cubic K2SnCl6 in Fm-3m; DFT-r2SCAN; r2SCAN-calculated ε_inf: 2.83
Y(OH)2Cl in P21/m; DFT-r2SCAN; r2SCAN-calculated ε_inf: 3.32
ordered CaSe0.5S0.5 in R-3m; DFT-r2SCAN; r2SCAN-calculated ε_inf: 4.84
wurtz-stannite Li2CdSiS4; DFT-r2SCAN; r2SCAN-calculated ε_inf: 4.38
CsSbF4 in P21; DFT-r2SCAN; r2SCAN-calculated ε_inf: 2.29
CsAuO2 in Immm; DFT-r2SCAN; r2SCAN-calculated ε_inf: 3.36
Sr2BiTaO6 in P21; DFT-r2SCAN; r2SCAN-calculated ε_inf: 4.39
chalcopyrite BeSiAs2; DFT-r2SCAN; r2SCAN-calculated ε_inf: 9.64
Zr2Te4O11Cl2 in P-1; DFT-r2SCAN; r2SCAN-calculated ε_inf: 4.38
K2Cu2GeS4 in I222; DFT-r2SCAN; r2SCAN-calculated ε_inf: 4.91
Sr2H2IBr in P4mm; DFT-r2SCAN; r2SCAN-calculated ε_inf: 3.86
Bi2Be2O5 in C2/c; DFT-r2SCAN; r2SCAN-calculated ε_inf: 5.47
Ba2LaGaO5 in Ama2; DFT-r2SCAN; r2SCAN-calculated ε_inf: 4.06
CsPbAs in P63mc; DFT-r2SCAN; r2SCAN-calculated ε_inf: 10.06
Sb2O3 in Pnma; DFT-r2SCAN; r2SCAN-calculated ε_inf: 4.37
La(CN2)Cl in P21/m; DFT-r2SCAN; r2SCAN-calculated ε_inf: 4.41
LuTeI in Pmmn; DFT-r2SCAN; r2SCAN-calculated ε_inf: 6.00
KAlTe2 in I4/mcm; DFT-r2SCAN; r2SCAN-calculated ε_inf: 5.71
RbTlSbF5 in Cm; DFT-r2SCAN; r2SCAN-calculated ε_inf: 2.93
RbTeO3 in Fm-3m; DFT-r2SCAN; r2SCAN-calculated ε_inf: 8.14
CsLiMoO4 in Cm; DFT-r2SCAN; r2SCAN-calculated ε_inf: 2.59; vs lab value: CsLiMoO4 (F-43m): electronic permittivity = 2.47 (from refractive indices by prism coupling, on a single crystal)